FeNi3B2 (space group Fmm2, #42) by r2SCAN meta-GGA => shear modulus 107 GPa, Young's modulus 282 GPa, Poisson ratio 0.32, density 8.04 g/cm³, hydrostatic bulk modulus 256 GPa, universal anisotropy index 0.15
NbFePt4 (space group C2/m, #12) by r2SCAN meta-GGA => shear modulus 92.4 GPa, Young's modulus 246 GPa, Poisson ratio 0.33, density 17 g/cm³, hydrostatic bulk modulus 245 GPa, universal anisotropy index 1.0
ZrZnInAl (space group Pmmm, #47) by r2SCAN meta-GGA => shear modulus 70.0 GPa, Young's modulus 171 GPa, Poisson ratio 0.22, density 6.76 g/cm³, hydrostatic bulk modulus 103 GPa, universal anisotropy index 0.01
KNaBaCu4O8 (space group Pmmn, #59) by r2SCAN meta-GGA => shear modulus 23 GPa, Young's modulus 60 GPa
triclinic iron orthovanadate by r2SCAN+U => shear modulus 43.4 GPa, Young's modulus 113 GPa, Poisson ratio 0.31, density 3.64 g/cm³, hydrostatic bulk modulus 94.9 GPa, universal anisotropy index 0.39; vs lab value: density 3.68 g/cm³, bulk modulus 80 GPa (give or take 4, by x-ray diffraction under pressure, on a single crystal)
CuAlCl4 (space group P-42c) by r2SCAN meta-GGA => shear modulus 7.9 GPa, Young's modulus 20.1 GPa, Poisson ratio 0.28, density 2.61 g/cm³, hydrostatic bulk modulus 13.7 GPa, universal anisotropy index 1.4
C2H6NI2 (space group P-1) by r2SCAN+rVV10 => shear modulus 5.6 GPa, Young's modulus 14.7 GPa, Poisson ratio 0.32, density 3.16 g/cm³, hydrostatic bulk modulus 12.9 GPa, universal anisotropy index 7.1
CaScPdPt (space group F-43m, #216) by r2SCAN meta-GGA => shear modulus 31.4 GPa, Young's modulus 85.2 GPa, Poisson ratio 0.36, density 8.41 g/cm³, hydrostatic bulk modulus 101 GPa, universal anisotropy index 0.00
Hf2BC (space group Cmcm, #63) by r2SCAN meta-GGA => shear modulus 165 GPa, Young's modulus 396 GPa, Poisson ratio 0.20, density 12.3 g/cm³, hydrostatic bulk modulus 218 GPa, universal anisotropy index 0.12
IrPS (space group Pca21, #29) by r2SCAN meta-GGA => shear modulus 137 GPa, Young's modulus 335 GPa, Poisson ratio 0.22, density 9.30 g/cm³, hydrostatic bulk modulus 201 GPa, universal anisotropy index 0.34; vs lab value: IrPS (pyrite type): density 9.4 g/cm³ (298 K, X-ray density)
Sc2Co5B4 (space group Fmmm, #69) by r2SCAN meta-GGA => shear modulus 121 GPa, Young's modulus 306 GPa, Poisson ratio 0.26, density 6.25 g/cm³, hydrostatic bulk modulus 211 GPa, universal anisotropy index 0.21
K3NaRu2O8 (space group C2/c, #15) by r2SCAN meta-GGA => shear modulus 17.4 GPa, Young's modulus 43.7 GPa, Poisson ratio 0.26, density 3.38 g/cm³, hydrostatic bulk modulus 29.1 GPa, universal anisotropy index 0.56